PrPS4 (tetragonal, I41/acd, Z = 16, single crystal) by measurement -> unit cell volume 2306 Å³, or 24.02 Å³ per atom
Ba2NaIO6 (Fm-3m, Z = 4, 293 K, powder X-ray diffraction) by measurement -> unit cell volume 579.8 Å³, or 14.49 Å³ per atom